crystal; space group; system; functional; remark; result; observed
AuPa(PO4)2; C2/m; -; r2SCAN shifted to the HSE06 gap + SOC; -; "calculated absorption onset energy minus bandgap 0.05 eV; absorption threshold for vertical transitions at α = 10 μm⁻¹ 5.26 eV; direct absorption coefficient at 589 nm 0.00 per μm; ideal solar cell efficiency η (thickness L = 0.5 μm, direct absorption) 7.8 %"; -
Sr3MoO6; C2/m; conduction-band electrons; r2SCAN + SOC; -; (PF/τ)_max (300 K, abs(S) ≥ 100 μV/K) 13 ×10¹⁰ W/(m K² s); -
K5NaH6; C2/m; -; DFT-r2SCAN; -; "hole effective mass along b 3.5 m_0; hole mass 7° off [10−1] 3.8 m_0; hole mass 7° off [101] 4.8 m_0"; -
Cu2TiTe3; P21/m; -; optPBE-vdW; -; V/N 26 Å^3/atom; Cu2TiTe3 (C2/m): volume 22.98 Å³/atom (diffraction)
SiSn; P63mc; -; DFT-HSE06; without LO-TO splitting; highest Γ-point phonon frequency 360 cm⁻¹; -
HfMoTe4; P2; -; r2SCAN+rVV10; -; "density 7.765 g/cm³; mean nearest-neighbor separation 2.773 Å; average nearest-neighbor distance around Hf (CN = 6) 2.857 Å"; -
Ge2AsP; I41md; -; DFT-r2SCAN; -; enthalpy of formation 0.1 eV/atom; -
MgV2Se4; C2/c; -; HSE06+D3; the magnetic order is undecided; "largest local moment 1.83 Bohr magnetons; magnetic polarization J 0.34 T; FM stabilisation energy against the most favourable competing order -1 meV per magnetic atom"; -
ZnCo2Te4; Fd-3m; -; DFT-r2SCAN; -; DOS at the Fermi level (SOC included) 0.39 per eV per atom; -
AgCd2InS4; Cm; -; r2SCAN+rVV10; -; "energy above the hull (EAH) 27 meV per atom; crystal binding energy relative to isolated atoms 3.24 eV/atom; density 4.85 g/cm³"; -
BiCr3(BO3)4; R32; -; r2SCAN+U; -; "elastic stiffness C11 377 GPa; elastic stiffness C12 171 GPa; elastic stiffness C13 118 GPa; elastic stiffness C33 218 GPa; elastic stiffness C44 72.6 GPa; elastic stiffness C14 36.8 GPa"; -
Y4Ni3Al; Pmm2; -; DFT-r2SCAN; -; "L* value 80; a* value 1; b* 2; chroma C* 3"; -
NiPt3O6; Cmmm; -; r2SCAN+U shifted to the HSE06 gap; -; "absorption threshold for vertical transitions at α = 10 μm⁻¹ 1.48 eV; ideal solar cell efficiency η (thickness L = 0.5 μm, direct absorption) 29.3 %"; -
K3Y(BO3)2; Pnnm; 300 K; DFT-r2SCAN; -; median vg of heat-carrying phonons 2.1 km s⁻¹; -
rubidium monophosphide; Pnma; -; r2SCAN+rVV10; -; "wavelength of the reflectance dip 500 nm; reflectance at the dip 12 %"; -
GaN(10-10)/TaN interface; -; -; r2SCAN with HSE06 band edges; this method failed its lab check; "n-type barrier height 0.14 eV; p-type barrier height 3.01 eV"; TaN on GaN: Schottky barrier for electrons 0.68 eV
AuAsSe; Pca21; -; r2SCAN+rVV10 shifted to the HSE06 gap; -; "static refractive index n(0) 3.99; clamped-ion dielectric permittivity ε(∞) 15.9; refractive index n (λ = 589 nm) 5.12; optical birefringence (λ → ∞) 1.071; birefringence Δn at 589 nm 2.611; absorption threshold for vertical transitions at α = 1 μm⁻¹ 1.06 eV"; -
Fe3ZnC; R-3m; (01-12) face; DFT-r2SCAN; -; work function φ 4.3 eV; -
ordered BaGe0.5Si0.5; Amm2; -; DFT-r2SCAN; -; calculated VBM–CBM gap 0.0 eV; -
rubidium tetrachlorocuprate; Cmce; -; r2SCAN+U+rVV10; -; compression modulus 22 GPa; -
LuIr7; Fm-3m; -; DFT-r2SCAN; -; "shear modulus G 189 GPa; elastic modulus 470 GPa"; -
Nb3N2; Pbcn; -; r2SCAN+rVV10; -; enthalpy of formation -1.0 eV/atom; -
Mg2Sn2HgTe5; Cm; -; PET-OMAD-S (machine-learned potential); -; frequency of the lowest Γ-point optical mode (negative values denote imaginary frequencies) 25.50 cm⁻¹; -
La6CoRh2Pd; R3; -; DFT-r2SCAN; -; "optical absorption per unit volume of a small spherical particle in water between 400 and 700 nm 16 μm²/μm³; optical absorption per unit volume of a small spherical particle in water between 700 and 1350 nm 5.4 μm²/μm³"; -